* rhombohedral NpIn₂CsCl₆ (space group R3): r2SCAN+U volume per atom 36.9 Å^3/atom
* orthorhombic Ga₂In₂NP₂As (space group Pmm2): HSE03 volume per atom 20.8 Å^3/atom
* trigonal CoAs₂O₆ (space group P3̄1m): r2SCAN volume per atom 9.9 Å^3/atom
* Cu6Ge (space group R-3m), at 2 GPa: PBEsol volume per atom 11.8 Å^3/atom
* monoclinic C₁₆H₁₄N₂OS (space group P2₁): r2SCAN+rVV10 volume per atom 9.8 Å^3/atom
* cubic RuTiSr₂O₆ (space group Fm3̄m): r2SCAN volume per atom 12.0 Å^3/atom
* orthorhombic Ba₅P₄ (space group Cmce), (001) in-plane biaxial strain of -1.5%: PBEsol volume per atom 30.6 Å^3/atom; vs expt.: unstrained Ba5P4 (Pnma): volume = 32.10 Å³/atom (diffraction)
* monoclinic B₂ClBr₅ (space group Pm), 8 GPa: PET-MAD-S 1.6+D3(BJ) (machine-learned potential) volume per atom 21.0 Å^3/atom
* tetragonal CuBa₂O₂Se (space group P4/mmm): r2SCAN volume per atom 20.1 Å^3/atom
* Sn3O4 (space group P21/c): LDA volume per atom 15.9 Å^3/atom
* TiTaS2Te2 (space group P3m1): rev-vdW-DF2 volume per atom 22.7 Å^3/atom
* zinc-blende CdS (space group F-43m), -1.5% uniaxial strain along [111]: Stillinger-Weber (force field) volume per atom 24.6 Å^3/atom; vs expt.: unstrained CdS (F-43m): volume = 24.81 Å³/atom (diffraction)
* trigonal RuCuCs₂Cl₆ (space group P3̄m1): r2SCAN+rVV10 volume per atom 25.7 Å^3/atom
* monoclinic Al₂NiRh (space group Cm): PBEsol volume per atom 12.8 Å^3/atom
* A15 IrTi₃ (space group Pm3̄n), (001) in-plane biaxial strain of +2.4%: r2SCAN volume per atom 15.7 Å^3/atom; vs expt.: unstrained IrTi3 (Pm-3n): volume = 15.64 Å³/atom (diffraction)
* orthorhombic Y₃LaAs₄ (space group Cmmm): r2SCAN+rVV10 volume per atom 25.7 Å^3/atom
* monoclinic PaKCl₆ (space group C2/m): r2SCAN+rVV10 volume per atom 30.9 Å^3/atom
* rhombohedral Re₃CN (space group R3m): r2SCAN volume per atom 11.2 Å^3/atom
* rhombohedral barium titanate: r2SCAN volume per atom 13.0 Å^3/atom; vs expt.: volume = 12.84 Å³/atom (diffraction)
* Y4Co3Al16 (space group P4/mmm): r2SCAN volume per atom 17.4 Å^3/atom
* orthorhombic LiTaO₃ (lithium tantalate) (space group Pnma), 3 GPa: PET-OMat-S (machine-learned potential) volume per atom 10.2 Å^3/atom; vs expt.: LiTaO3 (R3c) at ambient pressure: volume = 10.57 Å³/atom (293 K, diffraction)
* tetragonal Sn₂PdFeTa₂ (space group I4̄2d): r2SCAN volume per atom 18.6 Å^3/atom
* rhombohedral Al₅In₂Sb₄As₃ (space group R3m), 3 GPa: optB88-vdW volume per atom 27.6 Å^3/atom
* cubic AlCoFeCr (space group F4̄3m): r2SCAN volume per atom 11.8 Å^3/atom
* tetragonal CuRh₃Ca₂As₄ (space group P4̄m2): r2SCAN volume per atom 18.0 Å^3/atom
* triclinic VAg₂Cs₄PS₈ (space group P1): HSE06 volume per atom 32.9 Å^3/atom
* orthorhombic Sc₂Se₃ (scandium(III) selenide) (space group Fddd): r2SCANh volume per atom 24.2 Å^3/atom
* orthorhombic Ga₂InGe₃ (space group Amm2): r2SCAN volume per atom 21.9 Å^3/atom
* trigonal Ni₂Sn₃ (space group P3̄m1): r2SCAN volume per atom 18.9 Å^3/atom
* monoclinic CdZn₃Be₂Se₂Te₄ (space group C2): PBEsol volume per atom 24.9 Å^3/atom
* orthorhombic Sn₃Rh₅ (space group Cmmm), (001) in-plane biaxial strain of -2.4%: PBEsol volume per atom 15.4 Å^3/atom
* trigonal IrSr₆O (space group P3̄1m), uniaxial strain ε = -0.8% along [0001]: LDA+SOC volume per atom 36.2 Å^3/atom